Measured properties

- Nd3Fe3Sb7 (P63/m, Z = 2, 293 K): volume of the unit cell (experimental) 629.5 Å³, or 24.21 Å³ per atom
- NiAsSe (P213, Z = 4): volume of the unit cell (experimental) 199.7 Å³, or 16.64 Å³ per atom
- Cr3Pt (Pm-3n, 8 atoms per cell, diffraction): volume of the unit cell (experimental) 104.2 Å³, or 13.03 Å³ per atom
- V3Si (cubic, Pm-3n, Z = 2, single crystal, 293 K, plastically deformed under 10%, 24.9 at% Si, Kossel X-ray diffraction): volume of the unit cell (experimental) 105.5 Å³, or 13.19 Å³ per atom
- GdTe3 (Cmcm, Z = 4, 295 K, X-ray diffraction): volume of the unit cell (experimental) 477.9 Å³, or 29.87 Å³ per atom
- TaB2 (P6/mmm, 3 atoms per cell, polycrystal, X-ray diffraction): volume of the unit cell (experimental) 26.76 Å³, or 8.92 Å³ per atom
- C7H6CuN5 (P21, 38 atoms per cell, 298 K, diffraction): volume of the unit cell (experimental) 405.2 Å³, or 10.66 Å³ per atom
- CaUP2O8 (Pnma, Z = 4, diffraction): volume of the unit cell (experimental) 594.6 Å³, or 12.39 Å³ per atom
- BAs (zincblende, F-43m, Z = 4): volume of the unit cell (experimental) 108.7 Å³, or 13.58 Å³ per atom
- Fe2TiO4 (spinel, Fd-3m, Z = 8, powder X-ray diffraction): volume of the unit cell (experimental) 622.3 Å³, or 11.11 Å³ per atom
- Fe2CuAl (F-43m, 16 atoms per cell, polycrystal, 295 K, X-ray diffraction): volume of the unit cell (experimental) 198.2 Å³, or 12.38 Å³ per atom
- CeIn2Pd (Cmcm, Z = 4, single crystal, 293 K, single-crystal X-ray diffraction): volume of the unit cell (experimental) 368.4 Å³, or 23.03 Å³ per atom
- PdO (tetragonal, P42/mmc, Z = 2, powder, secondary phase in LaFe0.65Co0.3Pd0.05O3 catalyst, XRD Rietveld refinement): volume of the unit cell (experimental) 49.04 Å³, or 12.26 Å³ per atom
- C27H18Br2 (C2, 94 atoms per cell, 153 K, diffraction): volume of the unit cell (experimental) 1119 Å³, or 11.90 Å³ per atom
- LuCr6Ge6 (P6/mmm, 13 atoms per cell, single crystal, 295 K, single-crystal X-ray diffraction): volume of the unit cell (experimental) 189.9 Å³, or 14.61 Å³ per atom
- Ba10(AsO4)6Cl2 (apatite, P63/m, 42 atoms per cell): volume of the unit cell (experimental) 743.7 Å³, or 17.71 Å³ per atom
- YB4 (UB4 type, P4/mbm, Z = 4, 298 K): volume of the unit cell (experimental) 202.4 Å³, or 10.12 Å³ per atom
- FeP3O9 (Cc, 156 atoms per cell, diffraction): volume of the unit cell (experimental) 1885 Å³, or 12.08 Å³ per atom
- UH2CO3F3 (C2/c, Z = 8, 293 K, diffraction): volume of the unit cell (experimental) 897.8 Å³, or 11.22 Å³ per atom
- TiBr4 (cubic, Pa-3, 40 atoms per cell): volume of the unit cell (experimental) 1432 Å³, or 35.80 Å³ per atom
- BaMoO4 (scheelite, I41/a, 24 atoms per cell): volume of the unit cell (experimental) 394.5 Å³, or 16.44 Å³ per atom
- Nb2AsC (MAX phase, P63/mmc, 8 atoms per cell): volume of the unit cell (experimental) 112.9 Å³, or 14.11 Å³ per atom
- PaO2 (cubic, Fm-3m, 12 atoms per cell): volume of the unit cell (experimental) 167 Å³, or 13.92 Å³ per atom
- NiS2 (pyrite type, Pa-3, Z = 4): volume of the unit cell (experimental) 183.9 Å³, or 15.32 Å³ per atom